Compound; Symmetry; Case; Functional; Computed largest eigenvalue gap in the neighborhood of the Fermi level [eV]; Computed ε(lowest unoccupied) − ε(highest occupied) [eV]; lab value
zircon-type ScVO₄; -; Y dopant on a Sc site, 1/6 substitution; vdW-DF3-opt2; 2.667; 2.667; undoped ScVO4 (I41/amd): optical gap = 3.49 eV (77 K, lowest band of the luminescence excitation spectrum)
VNCl₄; P-1; -; DFT-LDA; 1.117; 1.117; -
c-Zr₃N₄; -; -; AK13; 1.079; 1.079; band gap = 1.6 eV (cubic (c-Zr3N4))
chalcopyrite CdSnAs₂; -; Mg dopant on a Cd site, 1/8 substitution; r²SCAN0; 1.246; 1.246; undoped CdSnAs2 (I-42d): band gap = 0.26 eV